* orthorhombic ordered Sn₀.₅Si₀.₅O₂ [Cmmm, #65]: PET-OMAD-S (machine-learned potential) min. optical phonon freq. at Γ (imag. as negative) 141.3 cm-1, direction-averaged CLTE at 300 K 4.394 ×10⁻⁶ K⁻¹, macroscopic Grüneisen parameter at 300 K 1.090, heat capacity at 300 K under constant pressure 51.33 J/(mol K), entropy at 298.15 K 42.72 J/(mol K)
* orthorhombic Zr₂PtIrSi₂ [Pmn2₁, #31]: PBEsol min. optical phonon freq. at Γ (imag. as negative) 89.30 cm-1, direction-averaged CLTE at 300 K 7.315 ×10⁻⁶ K⁻¹, macroscopic Grüneisen parameter at 300 K 1.934, heat capacity at 300 K under constant pressure 138.72 J/(mol K), entropy at 298.15 K 175.08 J/(mol K)
* hexagonal TiAg₂ [P6/mmm, #191]: PBEsol min. optical phonon freq. at Γ (imag. as negative) 20.03 cm-1, direction-averaged CLTE at 300 K 11.56 ×10⁻⁶ K⁻¹, basal-plane linear expansion coefficient α⊥ at 300 K 12.63 ×10⁻⁶ K⁻¹, c-axis coefficient of thermal expansion (CTE) at 300 K 9.427 ×10⁻⁶ K⁻¹, macroscopic Grüneisen parameter at 300 K 1.833, heat capacity at 300 K under constant pressure 74.58 J/(mol K)
* Ni2In [Fd-3m]: PBEsol min. optical phonon freq. at Γ (imag. as negative) 76.47 cm-1, direction-averaged CLTE at 300 K 15.10 ×10⁻⁶ K⁻¹, macroscopic Grüneisen parameter at 300 K 2.362, heat capacity at 300 K under constant pressure 75.66 J/(mol K), entropy at 298.15 K 110.55 J/(mol K)
* hexagonal zinc(II) selenide (ZnSe), at 4 GPa: PBEsol min. optical phonon freq. at Γ (imag. as negative) 42.36 cm-1, direction-averaged CLTE at 300 K 4.005 ×10⁻⁶ K⁻¹, basal-plane linear expansion coefficient α⊥ at 300 K 4.166 ×10⁻⁶ K⁻¹, c-axis coefficient of thermal expansion (CTE) at 300 K 3.683 ×10⁻⁶ K⁻¹, macroscopic Grüneisen parameter at 300 K 0.540, heat capacity at 300 K under constant pressure 46.96 J/(mol K) [experiment: ZnSe (F-43m) at ambient pressure: linear thermal expansion coefficient = 7 10⁻⁶/K (298 K, approximate value), linear thermal expansion coefficient = 7.1 10⁻⁶/K (300 K), linear thermal expansion coefficient = 7 10⁻⁶/K (300 K), heat capacity = 49 J/(mol K) (polycrystal, CVD); ZnSe (zincblende, F-43m) at ambient pressure: Grüneisen parameter = 0 (low-temperature limit, from thermal expansion)]
* monoclinic SnPtS₄ [P2/m, #10]: r2SCAN min. optical phonon freq. at Γ (imag. as negative) 64.91 cm-1, direction-averaged CLTE at 300 K 9.496 ×10⁻⁶ K⁻¹, macroscopic Grüneisen parameter at 300 K 1.407, heat capacity at 300 K under constant pressure 137.52 J/(mol K), entropy at 298.15 K 178.68 J/(mol K)
* RuTe2 [Pa-3], at 3 GPa: LDA min. optical phonon freq. at Γ (imag. as negative) 103.5 cm-1, direction-averaged CLTE at 300 K 5.895 ×10⁻⁶ K⁻¹, macroscopic Grüneisen parameter at 300 K 1.459, heat capacity at 300 K under constant pressure 70.92 J/(mol K), entropy at 298.15 K 93.72 J/(mol K) [experiment: RuTe2 (Pa-3) at ambient pressure: heat capacity = 72.42 J/(mol K) (powder, 298.15 K, adiabatic calorimetry), standard entropy = 94.95 J/(mol K) (powder, 298.15 K, adiabatic calorimetry)]
* orthorhombic RuAl₇ [Cmmm, #65]: r2SCAN min. optical phonon freq. at Γ (imag. as negative) 130.1 cm-1, direction-averaged CLTE at 300 K 13.99 ×10⁻⁶ K⁻¹, macroscopic Grüneisen parameter at 300 K 2.069, heat capacity at 300 K under constant pressure 184.80 J/(mol K), entropy at 298.15 K 203.76 J/(mol K)